Computed values

Fm-3m TiN(100) on P21/c Ba3As14(001) by r2SCAN+rVV10 with HSE06 band edges (remark: this method failed a lab check: a barrier's change between two metals on one substrate) => electron Schottky barrier 0.965 eV, hole Schottky barrier 0.794 eV
SnFe2Ge (P3m1) by DFT-r2SCAN (remark: the magnetic order is undecided) => magnetization M 0.83 Bohr magnetons per atom
MgGeN2 (R-3m), -1.5% biaxial strain in the (10-10) plane by DFT-r2SCAN => c lattice constant 14.64 Å, density 5.651 g/cm³, average nearest-neighbor distance ⟨d_NN⟩ 2.049 Å, shortest Ge nearest-neighbour distance 2.012 Å, largest Ge–ligand distance in the first coordination shell 2.054 Å, ε_⊥ (normal to the (10-10) plane) 0.644 %; vs observed: unstrained MgGeN2 (Pna21): density 4.41 g/cm³ (X-ray density, X-ray powder diffraction)
half-Heusler PdYSb by DFT-r2SCAN => vibrational Helmholtz free energy at 50 K 24 meV per atom, vibrational Helmholtz free energy at 100 K 19 meV per atom, vibrational Helmholtz free energy at 200 K -4 meV per atom, vibrational Helmholtz free energy at 298 K -38 meV per atom, vibrational Helmholtz free energy at 600 K -187 meV per atom, vibrational Helmholtz free energy at 1000 K -444 meV per atom
YPtZn11 (C2/m) by DFT-r2SCAN => n(Y 4d) per atom summed over filled states 2.9, centre of gravity of the occupied Y 4d states with respect to the Fermi energy -2.19 eV, n(Pt 5d) per atom summed over filled states 9.3, centre of gravity of the occupied Pt 5d states with respect to the Fermi energy -3.81 eV, n(Zn 3d) per atom summed over filled states 10, centre of gravity of the occupied Zn 3d states with respect to the Fermi energy -7.69 eV
H6Si2O (P212121) by r2SCAN+rVV10 => n(H 1s) per atom summed over filled states 1.1, occupied H 1s band center relative to the valence band maximum -2.21 eV, n(Si 3p) per atom summed over filled states 2.0, occupied Si 3p band center relative to the valence band maximum -2.31 eV, n(O 2p) per atom summed over filled states 5.2, occupied O 2p band center relative to the valence band maximum -3.02 eV
Ag6Y5Ba (Cmmm) by DFT-r2SCAN => CIELAB lightness 69, colour parameter a* 8, b* 3, colour coordinate C* (CIELAB) 8
Fe11Si (Cmmm), spins ferromagnetic by OFR2 => E_f -0.10 eV per atom
Ga2Zn6Mg (Immm) by DFT-r2SCAN => mean atomic volume 16.2 A^3/atom
InCuI3Br (P1) by DFT-HSE06 => calculated minimum direct band gap 2.45 eV, calculated band gap with SOC 2.25 eV, calculated lowest direct bandgap including spin-orbit interaction 2.25 eV
tetragonal SnSrO3 (I4/mcm), -2.4% uniaxial strain along [110] by DFT-PBEsol => mean atomic volume 13.1 A^3/atom; vs observed: unstrained SnSrO3 (Pnma): volume 13.07 Å³/atom (diffraction)
YMg4Pd5 (P4/mmm) by DFT-r2SCAN => Drude plasma frequency 5.64 eV, v_F,rms 7.21 ×10⁵ m/s, figure of merit ρ_0λ 12.1 ×10⁻¹⁶ Ω m², min. plasma freq. 5.57 eV, Drude plasma energy (maximum over directions) 5.67 eV, resistivity scaling figure of merit ρλ for the best axis 11.8 ×10⁻¹⁶ Ω m²
PbTeO3 (P21/c) by G0W0@r2SCAN (with r2SCAN's spin-orbit coupling added) => calculated minimum direct band gap (G0W0+SOC) 4.56 eV, calculated E_g,dir − E_g (G0W0+SOC) 0.02 eV
zircon-type HfSiO4(100)/TiO2(110) [P42/mnm] interface by r2SCAN+rVV10 => ideal work of separation (W_sep) 0.75 J/m², shortest distance across the interface 2.09 Å, dipole potential step across the interface -0.49 eV
ZrRuCo4 (F-43m) by PBEsol+DMFT => largest local d moment surviving at long times in the paramagnet 0.616 Bohr magnetons, maximum instantaneous local moment of a d shell 1.575 Bohr magnetons, quasiparticle mass renormalization 1.810
VTaCu6Te8 (P-4m2), +3% biaxial strain in the (110) plane by DFT-r2SCAN => average electron effective mass 1.27 m₀
Y3Al (Pm-3m), (111) surface, 10.9 Å film by DFT-PBEsol => WF 3.48 eV
ZnPt3V2 (P4/mmm), -1.6% biaxial strain in the (110) plane by PET-OMat-S (machine-learned potential) => E_strain 6.727 meV per atom, avg. in-plane stress (+ = tension) -4.854 GPa
Sn2PdBa (R-3m) by DFT-r2SCAN => average Bader volume per Ba atom 29.9 Å^3, average Bader volume per Pd atom 25.1 Å^3, average Bader volume per Sn atom 30.0 Å^3
SnAu4BaSb2 (P4/mmm), 121Sb Mössbauer spectrum by r2SCAN+rVV10 => isomer shift at Sb nuclei (InSb standard) -0.36 mm/s, quadrupolar coupling constant at the Sb nucleus -8.01 mm/s, zz component of the Sb electric-field-gradient tensor in its principal axis system 18.3 ×10²¹ V/m², asymmetry parameter of the electric field gradient at Sb 0.00
Al2SrH2 (P-3m1) by r2SCAN with spin–orbit coupling (remark: The undoped crystal's own electrons and holes change the coefficient by 10 μV/K or more up to 10²⁰ per cm³ at 300 K, up to 10²⁰ at 600 K and up to 10²⁰ at 900 K, and the second set's often at heavier doping and lower temperature too. Those values, of which some even have their sign reversed, hang on the overlap, and on giving electrons and holes the same relaxation time. r2SCAN can close a real gap. HSE06 gives these bands no gap) => σ/τ (undoped, 300 K) 40 ×10¹⁸ per Ω m s, σ/τ (undoped, 600 K) 42 ×10¹⁸ per Ω m s, σ/τ (undoped, 900 K) 46 ×10¹⁸ per Ω m s
Ba2TiSnO6 (Fm-3m), at 6 GPa by DFT-r2SCAN => lowest zone-center optical phonon frequency (negative if imaginary) 134.2 1/cm, lattice thermal conductivity (κ_xx + κ_yy + κ_zz)/3 at 300 K 10.98 W/(m K), isotopically pure lattice thermal conductivity κ_pure at 300 K, averaged over x, y and z 11.14 W/(m K)
C5H6Cl3GeN (P21/c) by r2SCAN+rVV10 => mean atomic volume 13.8 A^3/atom; vs observed: volume 14.31 Å³/atom (143 K, diffraction)
amorphous W–O (25 at.% W and 75 at.% O), Cu_i, mean over sites by DFT-r2SCAN (remark: the same calculation in HSE06 failed its lab check; a learned potential made the glass) => (+/2+) charge transition level above the VBM 1.52 eV, (0/+) charge transition level above the VBM 2.63 eV, (−/0) charge transition level above the VBM 2.68 eV, (−/+) charge transition level above the VBM 2.65 eV
KBe2BO3F2 (R32) by DFT-r2SCAN => B_0 54 GPa; vs observed: bulk modulus 32 GPa (synchrotron powder XRD to 9.7 GPa)
AlPt7Sr2As3 (I-4m2) by DFT-r2SCAN => mean atomic volume 18.6 A^3/atom
NiMg14Y (Amm2) by DFT-r2SCAN => CIELAB lightness 92, colour parameter a* 1, b* 0.00, colour coordinate C* (CIELAB) 1
La3Pd2In3 (P-62m) by DFT-r2SCAN => calculated band-gap energy 0.00 eV
L12 GaFe3, Pt_Fe, 16.7% Pt by DFT (LDA) => density of states within about 0.4 eV of the Fermi energy 0.789 states/eV per atom, spin polarisation near the Fermi level -46.65 %, net spin magnetisation per cell 12.01 Bohr magnetons, highest spin magnetic moment among all atomic sites 2.441 Bohr magnetons
K2GeO6H6 (R-3) by DFT-HSE06 => calculated minimum direct band gap 6.35 eV
TaLi2O3 (C2/m), holes in the valence band by r2SCAN with spin–orbit coupling (remark: The undoped crystal's own electrons and holes change the coefficient by 10 μV/K or more up to 10¹⁸ per cm³ at 600 K and up to 10¹⁹ at 900 K, and the second set's often at heavier doping and lower temperature too. Those values hang on the gap, and on giving electrons and holes the same relaxation time. r2SCAN usually makes a gap too narrow. HSE06 gives these bands a gap of 1.46 eV) => Seebeck coefficient S at T = 600 K and doping concentration 1e+18 cm⁻³ 458 μV/K, Seebeck coefficient S at T = 600 K and doping concentration 1e+19 cm⁻³ 500 μV/K, Seebeck coefficient S at T = 600 K and doping concentration 1e+20 cm⁻³ 309 μV/K, Seebeck coefficient S at T = 600 K and doping concentration 1e+21 cm⁻³ 138 μV/K
V2Co2O7 (C2/m) by r2SCAN+U => energy above the hull (EAH) 31 meV per atom, density 4.17 g/cm³